First-principles data

K$_2$LiGdH$_6$ in Fm$\bar{3}$m / an estimate of Ce³⁺'s light (r²SCAN+U ΔSCF and a learned potential's force constants) (remark: in a strongly distorted host) / estimated Ce³⁺ Stokes shift 0.35 eV / estimated PL linewidth of each Ce(III) doublet component at room temperature 326 meV